Q: What does DFT (r2SCAN) give for orthorhombic CaPtZnGa2 in No. 44?
A: The convex hull distance ΔE_hull is 44 meV atom⁻¹, the cohesive energy (E_coh) is 3.65 eV per atom, the density of states at the Fermi level is 0.44 per eV per atom, the unrenormalized Sommerfeld coefficient γ0 is 5.15 mJ/(mol K²), the D_calc is 7.68 g/cc and the spin-orbit-corrected formation energy per atom is -0.648 eV per atom.

Q: What does r²SCAN+U give for monoclinic VP2O7 in No. 4?
A: The lattice vibrational entropy at 50 K is 8 J/(mol K), the lattice vibrational entropy at 100 K is 32 J/(mol K), the lattice vibrational entropy at 200 K is 89 J/(mol K), the lattice vibrational entropy at 298 K is 143 J/(mol K), the lattice vibrational entropy at 600 K is 273 J/(mol K) and the lattice vibrational entropy at 1000 K is 388 J/(mol K).

Task: estimate the PET-MAD, anharmonic (SCPH), on a structure that the potential relaxed and DFT didn't result for tetragonal Ag4AsTe4I in No. 82 (temperature: 600).
Answer: F_vib(600 K, SCPH, MLIP) -262.9 meV atom⁻¹, MLP-based SCPH phonon entropy Sph at 600 K 671 J/(mol K), dynamical stabilization temperature (SCPH, machine-learned potential) 0.0 K and anharmonicity measure σ^A at 600 K without zero-point motion (SCPH, machine-learned potential) 0.51

Q: What does DFT (r2SCAN) give for monoclinic La8IrGa2 in No. 12?
A: The convex hull distance ΔE_hull is 38 meV atom⁻¹, the cohesive energy (E_coh) is 4.45 eV per atom, the density of states at the Fermi level is 0.83 per eV per atom, the unrenormalized Sommerfeld coefficient γ0 is 21.6 mJ/(mol K²), the D_calc is 7.18 g/cc and the spin-orbit-corrected formation energy per atom is -0.426 eV per atom.

Q: What does DFT (r2SCAN) give for tetragonal Ni4Pt4Cu in No. 139?
A: The convex hull distance ΔE_hull is 79 meV atom⁻¹, the cohesive energy (E_coh) is 5.08 eV per atom, the density of states at the Fermi level is 0.94 per eV per atom, the unrenormalized Sommerfeld coefficient γ0 is 19.89 mJ/(mol K²), the D_calc is 15.22 g/cc and the spin-orbit-corrected formation energy per atom is -0.050 eV per atom.

Q: What does DFT (r2SCAN) give for tetragonal Ti2NiPd9 in No. 123?
A: The convex hull distance ΔE_hull is 29 meV atom⁻¹, the cohesive energy (E_coh) is 4.69 eV per atom, the density of states at the Fermi level is 0.54 per eV per atom, the unrenormalized Sommerfeld coefficient γ0 is 15.4 mJ/(mol K²) and the D_calc is 10.54 g/cc.

Task: estimate the DFT (r2SCAN) result for PrCu2Si2 in I4/mmm.
Answer: constant-volume heat capacity (Cv, 50 K) 29.0 J/(mol K), constant-volume heat capacity (Cv, 100 K) 68.5 J/(mol K), constant-volume heat capacity (Cv, 200 K) 103.0 J/(mol K), constant-volume heat capacity (Cv, 298 K) 113.5 J/(mol K), constant-volume heat capacity (Cv, 600 K) 122.0 J/(mol K) and constant-volume heat capacity (Cv, 1000 K) 123.5 J/(mol K)

Task: estimate the DFT (r2SCAN) result for hexagonal SrPt3Ga2 in No. 191.
Answer: convex hull distance ΔE_hull 0.0 meV atom⁻¹, cohesive energy (E_coh) 5.03 eV per atom, density of states at the Fermi level 0.21 per eV per atom, unrenormalized Sommerfeld coefficient γ0 2.94 mJ/(mol K²), D_calc 12.24 g/cc and spin-orbit-corrected formation energy per atom -0.915 eV per atom

Task: estimate the DFT (r2SCAN) result for monoclinic CrNpOS2 in No. 12.
Answer: convex hull distance ΔE_hull 0.0 meV atom⁻¹, cohesive energy (E_coh) 5.45 eV per atom, density of states at the Fermi level 0.03 per eV per atom, unrenormalized Sommerfeld coefficient γ0 0.35 mJ/(mol K²), D_calc 7.40 g/cc and spin-orbit-corrected formation energy per atom -2.099 eV per atom

Q: What does r²SCAN+rVV10 give for amorphous Zn–Mg–In–Ga–O (14.1 at.% Zn, 13.7 at.% Mg, 13.2 at.% In, 4.6 at.% Ga and 54.4 at.% O) (remark: a learned potential made the glass)?
A: The S_vib at T = 300 K is 2.49 k_B per atom and the ZPVE is 63.6 meV atom⁻¹.

Experiment gives PdCrO2 (R-3m) a Sommerfeld coefficient of 1.4 mJ/(mol K²) (in the antiferromagnetic state, from 0.35 to 4 K, by heat capacity, on a polycrystal).
Task: estimate the DFT (r2SCAN) result for PdCrO2 delafossite.
Answer: convex hull distance ΔE_hull 0.0 meV atom⁻¹, cohesive energy (E_coh) 5.01 eV per atom, density of states at the Fermi level 0.13 per eV per atom, unrenormalized Sommerfeld coefficient γ0 1.20 mJ/(mol K²) and D_calc 7.08 g/cc

Task: estimate the r²SCAN+rVV10 result for rhombohedral CuZnTe2 in No. 160.
Answer: convex hull distance ΔE_hull 44 meV atom⁻¹, cohesive energy (E_coh) 2.96 eV per atom, density of states at the Fermi level 0.45 per eV per atom, unrenormalized Sommerfeld coefficient γ0 4.20 mJ/(mol K²), D_calc 6.09 g/cc and spin-orbit-corrected formation energy per atom -0.255 eV per atom

Q: What does DFT (r2SCAN) give for tetragonal CoIrAl2 in No. 123?
A: The convex hull distance ΔE_hull is 31 meV atom⁻¹, the cohesive energy (E_coh) is 5.54 eV per atom, the density of states at the Fermi level is 0.16 per eV per atom, the unrenormalized Sommerfeld coefficient γ0 is 1.52 mJ/(mol K²), the D_calc is 10.01 g/cc and the spin-orbit-corrected formation energy per atom is -0.772 eV per atom.

Q: What does r²SCAN+rVV10 give for Gd5Bi3 in P63/mcm?
A: The convex hull distance ΔE_hull is 0.0 meV atom⁻¹, the cohesive energy (E_coh) is 4.55 eV per atom, the density of states at the Fermi level is 0.37 per eV per atom, the unrenormalized Sommerfeld coefficient γ0 is 7.04 mJ/(mol K²), the D_calc is 9.88 g/cc and the spin-orbit-corrected formation energy per atom is -0.889 eV per atom.

Task: estimate the DFT (r2SCAN) result for tetragonal SmIr4B4 in No. 86 (remark: 4f levels left out).
Answer: convex hull distance ΔE_hull 0.0 meV atom⁻¹, density of states at the Fermi level 0.25 per eV per atom, unrenormalized Sommerfeld coefficient γ0 5.31 mJ/(mol K²), D_calc 13.83 g/cc and spin-orbit-corrected formation energy per atom -0.618 eV per atom

Q: What does r²SCAN+rVV10 give for tetragonal NiGe4 in No. 123?
A: The convex hull distance ΔE_hull is 186 meV atom⁻¹, the cohesive energy (E_coh) is 4.16 eV per atom, the density of states at the Fermi level is 0.36 per eV per atom, the unrenormalized Sommerfeld coefficient γ0 is 4.20 mJ/(mol K²) and the D_calc is 6.86 g/cc.